First-principles data

Crystal	Symmetry	System	Theory	Remark	Result	expt.
Ga4C3	R-3m	+1.6% biaxial strain in the (0001) plane, other dimensions held	r²SCAN	-	energy relative to the unstrained cell 8.339 meV/atom; mean in-plane stress, positive in tension 6.514 GPa	-
K₃Nb₃O₆(BO₃)₂	P-62m, #189	(10-10) slab, terminated by half a plane of O over K	r²SCAN	-	outer atoms move out from slab middle (O) -0.08 Å	-
Y₄GeS₃	R-3m, #166	(01-18) slab	GGA-PBEsol	-	surface energy 0.7 J/m2	-
Y₃P₂Te	P-3m1, #164	-	r²SCAN	metallic, and in good metals electrons carry most of the heat	bulk over shear modulus 1.47; longitudinal sound speed 5.52 km/s; transverse sound speed 3.29 km/s; mean sound speed 3.65 km/s; Debye temperature 372 K; minimum lattice thermal conductivity 0.79 W/(m K)	-
KRuO₃	R-3m, #166	(10-11) slab, 13.4 Å film	AM05	-	work function 2.9 eV	-
CoO₂	C2/m, #12	-	HSE	-	calculated least direct gap 2.75 eV	-
klockmannite CuSe	P63/mmc	-	r²SCAN	has imaginary modes	most imaginary phonon frequency -42 cm-1; highest phonon frequency 275 cm-1	-
RbOs₂O₈	P-1, #2	-	r²SCAN	-	Curie temperature 38 K; mean field temperature 73 K; Curie Weiss temperature 73 K; magnon bandwidth 156 meV	-
BaAg2SnTeS3	P1	holes	HSE06+SOC	-	Seebeck coefficient at 300 K (doping 1e+18 per cm³) 396 μV/K; Seebeck coefficient at 300 K (doping 1e+19 per cm³) 206 μV/K; Seebeck coefficient at 300 K (doping 1e+20 per cm³) 67 μV/K	-
Ba2CeAg2S5	C2/m	-	r2SCAN+rVV10 shifted to the HSE06 gap	-	calculated onset above band gap 0.46 eV; onset of direct absorption at 10 per μm 2.43 eV; direct absorption at 589 nm 5.2 per μm; efficiency of an ideal solar cell 0.5 μm thick by direct absorption 19.5 %	-
Y2CoS	Cmcm	-	r²SCAN	-	shear modulus 48.8 GPa; Young's modulus 122 GPa; Poisson ratio 0.25; density 5.22 g/cm³; hydrostatic bulk modulus 80.5 GPa; universal anisotropy index 0.30	-
KCdCrCl6	P-31c	-	r2SCAN+U+rVV10	-	mean spins with what they induce (Cr) 3 μB	-
Ba₂CrO₃Cl	P4/nmm, #129	-	r2SCAN+U	-	energy above hull 0.0 meV/atom; density 5.50 g/cm³	-
BiCuOSe	P4/nmm, #129	-	r2SCAN0	-	Debye temperature 269 K	Debye temperature = 243 K (polycrystal, from elastic constants, from ultrasonic speeds of sound)
CrIr₃	Pm-3m, #221	-	SCAN+rVV10	-	volume 13 Å³/atom	-
Mo₂GeCAs	P3m1, #156	-	r²SCAN	-	calculated band gap 0.0 eV	-